Computed values

formula	space group	case	functional	remark	result	expt.
ZnInSnCl5	#15	-	r²SCAN+rVV10 shifted to the HSE06 gap	-	refractive index at long wavelengths 1.98; electronic permittivity 3.94; refractive index at 589 nm 2.06; birefringence at long wavelengths 0.053; birefringence at 589 nm 0.057; Abbe number 17	-
SnS2	Pnnm	-	PET-MAD-S 1.6 (machine-learned potential)	-	lowest optical phonon at the zone centre (negative if imaginary) -125.9 cm⁻¹	-
CaCoOsO6	#149	-	r²SCAN+U	-	electron mass (in the ab plane) 6.3 m_e; electron mass (along c) 14 m_e	-
GeF4 (germanium(IV) fluoride)	#217	-	r²SCAN+rVV10	-	energy above hull 25 meV/atom; cohesive energy 4.07 eV/atom; density 3.37 g/cm³	density = 3.148 g/cm³ (solid)
MgInBr2Cl	P4/mmm	+2% uniaxial strain along [110]	r2SCAN	-	lowest optical phonon at the zone centre (negative if imaginary) -32.24 cm⁻¹	-
WC-type hafnium monosulfide	#187	substitutional bromine impurity at the sulfur site, 1/18 substitution	HSE06	-	density of states within about 0.4 eV of the Fermi level 0.215 states/eV per atom	-
HoIrSn	P-62m	-	r2SCAN	-	resistivity rise at 300 K 0.34 % per K; resistivity at 77 K 12 μΩ cm; resistivity of 8nm wire along best of three axes at 300 K 44 μΩ cm; current weighted mean free path at 300 K 4.6 nm; Drude lifetime at 300 K 7.2 fs; electronic thermal conductivity by Wiedemann Franz at 300 K 13 W/(m K)	-
MgP2	P43212	-	r2SCAN	-	distance to the next valence band 0.00 eV	-
MnCo3	#221	-	PBEsol	-	lowest optical phonon at the zone centre (negative if imaginary) 231.4 cm⁻¹	-
Na3PuCl8	#3	-	r²SCAN+U	-	energy of formation -1.8 eV per atom	-
La5Ni2Al3	#63	-	r2SCAN	-	resistivity times mean free path along worst axis 35.4 ×10⁻¹⁶ Ω m²	-
wurtzite lanthanum mononitride	-	-	r2SCAN	signs depend on the cell's orientation	electrons' part of the Pockels coefficient (r33) -3.35 pm/V; electrons' part of the Pockels coefficient (r13) 1.27 pm/V; electrons' part of the Pockels coefficient (r51) 1.31 pm/V	-
W4Se5S3	R3m	-	derived from perturbation theory for the dielectric response (r²SCAN)	-	largest principal refractive index 3.75; mean Born charge of W -0.71 e	-
ZnS0.4375Se0.5625/MgS0.5Se0.5 on MgS0.875Se0.125(110)	-	-	HSE06+SOC	-	electron barrier from the first layer into the second 0.645 eV; hole barrier from the first layer into the second 0.881 eV; calculated first layer's gap 2.349 eV; calculated second layer's gap 3.875 eV	-
double perovskite Ba2ScSbO6	-	-	r2SCAN	-	gap slope with pressure 59.6 meV/GPa; calculated gap slope with log volume -9.17 eV; calculated least direct gap slope with log volume -9.22 eV; hydrostatic bulk modulus 154 GPa	-
LiSc2Cl6	R3	-	r²SCAN shifted to the HSE06 gap	-	calculated onset above band gap 0.00 eV; onset of direct absorption at 10 per μm 2.06 eV; efficiency of an ideal solar cell 0.5 μm thick by direct absorption 25.4 %	-
Na2SnF6	P42/mnm	-	r2SCAN	-	electron Frohlich coupling 4.47; electron polaron binding 212 meV; electron polaron mass 2.1 m_e; hole Frohlich coupling 12.9; mean longitudinal polar phonon 44 meV	-
ZrTe (zirconium monotelluride)	#187	Mn as a dilute alloying solute	r2SCAN	it replaces Zr; with a chemical potential of -0.74 eV for the replaced atom	heat of solution from its element 1.29 eV	-
MnFe3Co4	P4/mmm	-	r2SCAN	-	site moments (Mn) 3.34 μB; site moments (Co) 1.85 μB	-
Ti5Ru3	#123	-	r2SCAN	-	permittivity at 633 nm (ε1) 16; permittivity at 633 nm (ε2) 34	-
Si2N2O (100) (Cmc21) on top of BaCu2O2 (100) (I41/amd)	-	-	r²SCAN+rVV10	-	shortest distance across 1.95 Å	-
Cu3Co2Se4	P-42m	double counting: fixed, bands: pbesol, kelvin: 600	PBEsol+DMFT at 600 K with a fixed double counting	-	magnetic ions' share of the states at the poorer edge of the gap by DMFT, taken as 0 if there is no gap or a wide band sets it 0.00 %	-
NiIn2TiO6	#146	-	r²SCAN+U	-	electrons per atom (filled shells, Ni 3d) 8.2; band centre from the valence band top (filled shells, Ni 3d) -2.36 eV; electrons per atom (filled shells, In 5s) 0.5; band centre from the valence band top (filled shells, In 5s) -5.05 eV; electrons per atom (filled shells, In 5p) 0.7; band centre from the valence band top (filled shells, In 5p) -3.51 eV	-
In2SbAs	I-42d	-	HSE06	-	calculated least direct gap 0.32 eV	InAs0.50Sb0.50 (alloy, zinc blende, F-43m): band gap = 0.11 eV (film, 5 K, magneto-infrared transmission)
2H-MoSe2	P63/mmc	on the r2SCAN+rVV10 structure	G₀W₀@PBE	-	calculated least direct gap 1.73 eV	smallest direct gap = 1.42 eV (bulk)
chalcopyrite cadmium tin diarsenide	-	mobile holes (h⁺)	HSE06+SOC	-	Seebeck coefficient at 600 K (doping 1e+18 per cm³) 183 μV/K; Seebeck coefficient at 600 K (doping 1e+19 per cm³) 323 μV/K; Seebeck coefficient at 600 K (doping 1e+20 per cm³) 170 μV/K; Seebeck coefficient at 600 K (doping 1e+21 per cm³) 74 μV/K	-
NdZnSn	#194	-	r2SCAN	-	mean interband ε2 from 800 to 2500 nm 21	-
CuGe2O5	#11	-	r²SCAN+U+rVV10	-	volume 12 Å³ per atom	-
ZnInGaO4 (IGZO)	#160	substitutional lead impurity at the zinc site, at the allowed chemical potentials that minimize its formation energy	r²SCAN with HSE06 band edges	further charges may be stable	formation energy with Fermi level at valence band top (charge +2) -2.42 eV; formation energy with Fermi level at valence band top (charge 0) 1.68 eV	-
Sc3CuAl3Ge2	#189	-	r2SCAN	-	colour CIELAB (L*) 78; colour CIELAB (a*) 1; colour CIELAB (b*) 3; colour CIELAB (C*) 3	-
ordered Ta2.5Nb0.5Sb	#115	-	r2SCAN	-	bulk modulus 196 GPa	-
AcCl3 (actinium trichloride)	#176	-	r²SCAN+rVV10	-	rms displacement at 298 K (Ac, c) 0.088 Å; rms displacement at 298 K (Ac, perpendicular to c) 0.104 Å; rms displacement at 298 K (Cl, c) 0.110 Å; rms displacement at 298 K (Cl, perpendicular to c) 0.117 Å	-